Computed values

DFT (r2SCAN) run on tetragonal Ir₉TiZr₂ in P4/mmm finished: formation energy = -0.79 eV/atom
hybrid DFT (HSE06) run on tetragonal MnBr₂ (manganous bromide) in P4/nbm finished: theoretical band gap = 3.51 eV; vs expt.: MnBr2 (P-3m1): band gap 5.1 eV (film, 2 layers, 1.7 K, scanning tunnelling spectroscopy)
DFT (r2SCAN) run on FePt6Cu in P4/mmm finished: shear modulus = 85.3 GPa, Young's modulus = 229 GPa, Poisson ratio = 0.34, density = 18.4 g/cm³, hydrostatic bulk modulus = 247 GPa, universal anisotropy index = 0.33
r2SCAN+rVV10 and r2SCAN run on monoclinic Pd(NO₃)₂ (palladous nitrate) in P2₁/c finished: electron Frohlich coupling = 2.97, mean longitudinal polar phonon = 86 meV
HISS run on cubic ordered Mg₀.₅Cd₀.₅Ga₂O₄ in F4̄3m, on the lattice of MgCdIn4O8 finished: theoretical smallest direct gap = 3.655 eV
BEEF-vdW run on rhombohedral Pb₂Cd₃Se₄Te in R3m finished: volume = 36.0 Å³/atom
DFT (r2SCAN) run on tetragonal SnGaV₄ in P4/mmm finished: colour CIELAB (L*) = 79, colour CIELAB (a*) = -1, colour CIELAB (b*) = -1, colour CIELAB (C*) = 2
DFT (PBEsol) run on Li2PdH6 in Fm-3m finished: hole mass (harmonic mean over directions) = 0.545 m_e, shear modulus (Hill average) = 26.51 GPa, Young's modulus (Hill average) = 62.86 GPa, elastic constant C11 = 61.90 GPa, elastic constant C12 = 19.07 GPa
r2SCAN+U run on monoclinic CoY₂GeO₆ in P2₁/c finished: rms displacement at 298 K (Ge, a) = 0.056 Å, rms displacement at 298 K (Ge, b) = 0.056 Å, rms displacement at 298 K (Ge, c) = 0.056 Å, rms displacement at 298 K (O, a) = 0.074 Å, rms displacement at 298 K (O, b) = 0.072 Å, rms displacement at 298 K (O, c) = 0.075 Å
r2SCAN with hybrid band edges run on 4H-SiC channel with an amorphous Dy₀.₆Ba₀.₄O₁.₃ dielectric (remark: a learned potential made the glass; 4f levels left out) finished: hole barrier = 1.745 eV
r2SCAN+U+rVV10 run on monoclinic IrCrCl₆ in C2 finished: layer electron affinity = 4.82 eV, layer net moment = 3 μB per formula unit, layer thickness between outermost nuclei = 2.67 Å, layer strain when freed = 0.0 %, layer spacing in the crystal = 5.74 Å, shortest contact between layers = 3.60 Å
HSE06+BSE run on rhombohedral CIN in R3m, at 2 GPa finished: binding energy of the lowest direct exciton = 1.329 eV, energy of the lowest bright exciton = 4.252 eV, refractive index at 589 nm with excitons = 2.134
DFT (r2SCAN) run on Ni2Pt2Cu3 in C2/m finished: sizes of spin moments (with spin-orbit coupling, Ni) = 0.76 μB, sizes of spin moments (with spin-orbit coupling, Pt) = 0.16 μB
r2SCAN+rVV10 run on hexagonal CrTe₂ (chromium ditelluride) in P6₃mc finished: states at Fermi level with spin-orbit coupling = 0.45 per eV per atom
hybrid DFT (HSE06) run on Ca2B2O5 in P212121, (100) surface, ending in CaO2 (out of Ca2BO4) over B, half a plane of O, BO (out of Ca2BO4), Ca2O3 (out of Ca2BO4), B, half a plane of O, CaBO2 (out of Ca2BO4) and Ca2BO4, from the bulk band edges finished: surface ionization energy = 6.64 eV
DFT (r2SCAN) run on tetragonal RuNi₃Y₂As₄ in P4̄m2 (remark: metallic, and in good metals electrons carry most of the heat) finished: bulk over shear modulus = 2.72, longitudinal sound speed = 5.23 km/s, transverse sound speed = 2.60 km/s, mean sound speed = 2.91 km/s, Debye temperature = 342 K, minimum lattice thermal conductivity = 0.90 W/(m K)
DFT (r2SCAN) run on triclinic RuCuBaO₅ in P1̄ finished: bulk over shear modulus = 1.94, longitudinal sound speed = 4.62 km/s, transverse sound speed = 2.55 km/s, mean sound speed = 2.84 km/s, Debye temperature = 360 K, minimum lattice thermal conductivity = 0.98 W/(m K)
hybrid DFT (HSE06) run on orthorhombic ZnTb₂BaO₅ in Pnma (remark: 4f levels left out) finished: theoretical least direct gap = 4.63 eV
r2SCAN+U run on triclinic CaZnMn(AsO₄)₂(OH)·H₂O in P1 finished: field gradient Vzz (Ca) = 3.45 ×10²¹ V/m², field gradient's asymmetry (Ca) = 0.95, quadrupole coupling size (Ca) = 3.40 MHz, highest NQR line (Ca) = 0.658 MHz, field gradient Vzz (Zn) = -3.61 ×10²¹ V/m², field gradient's asymmetry (Zn) = 0.67
DFT (r2SCAN) run on rhombohedral AgPt₈Ca₃ in R3m finished: mean Bader charge (Ca) = 1.44 e, mean Bader charge (Pt) = -0.56 e, mean Bader charge (Ag) = 0.21 e
DFT (r2SCAN) run on CaCuSn in Pnma finished: plasma frequency = 3.84 eV, rms Fermi velocity = 5.31 ×10⁵ m/s, resistivity times mean free path = 18.9 ×10⁻¹⁶ Ω m², lowest plasma frequency = 3.11 eV, highest plasma frequency = 4.70 eV, resistivity times mean free path along best axis = 12.7 ×10⁻¹⁶ Ω m²
DFT (r2SCAN) run on delafossite AgLuO₂ finished: gap slope with pressure = 14.1 meV/GPa, theoretical gap slope with log volume = -1.69 eV, theoretical least direct gap slope with log volume = -2.34 eV, hydrostatic bulk modulus = 120 GPa
hybrid DFT (HSE06) run on Rb2LiVCl6 in C2/m, (100) surface, ending in Rb over Cl, from the bulk band edges finished: surface ionization energy = 6.56 eV
DFT (r2SCAN) run on monoclinic CeLi₂K₂O₄ in C2/m finished: energy above hull = 23 meV/atom, cohesive energy = 4.64 eV/atom, density = 3.81 g/cm³
HSE06 + spin-orbit coupling run on orthorhombic Ge₂ON₂ in Cmc2₁, p-type transport finished: Seebeck coefficient at 900 K (doping 1e+18 per cm³) = 811 μV/K, Seebeck coefficient at 900 K (doping 1e+19 per cm³) = 613 μV/K, Seebeck coefficient at 900 K (doping 1e+20 per cm³) = 416 μV/K, Seebeck coefficient at 900 K (doping 1e+21 per cm³) = 225 μV/K
DFT (r2SCAN) run on cubic Ca₃N₂ (tricalcium dinitride) in Ia3̄, at 600 K finished: frequency below which heat is carried (90%) = 155 cm-1
r2SCAN+SOC run on trigonal In₂AuPd(101̄0) surface in P3̄m1, 14.5 Å film (remark: doubtful: it includes the strain energy of another functional's geometry) finished: surface energy = 0.77 J/m2
r2SCAN+rVV10 run on Sr(101̄0)/SrS(100) junction (remark: this method failed a lab check: work of separation) finished: work of separation = 0.514 J/m²
r2SCAN+rVV10 run on monoclinic C₆H₁₈Cl₂N₆Pt in P2₁/c finished: nearest neighbours (N–H) = 1.01 Å, nearest neighbours (C–H) = 1.09 Å, nearest neighbours (C–N) = 1.32 Å, nearest neighbours (Pt–N) = 2.02 Å, nearest neighbours (Pt–Cl) = 2.30 Å
r2SCAN+rVV10 run on monoclinic MgAgKCl₄ in P2₁/m finished: mean electron effective mass = 0.46 m_e
DFT (PBEsol) run on tetragonal PbNiTi in P4̄m2 finished: shear modulus = 56 GPa, Young's modulus = 146 GPa
r2SCAN+U+rVV10 run on rhombohedral MoAgRb₂Br₆ in R3̄m finished: net magnetic moment = 0.00 μB/atom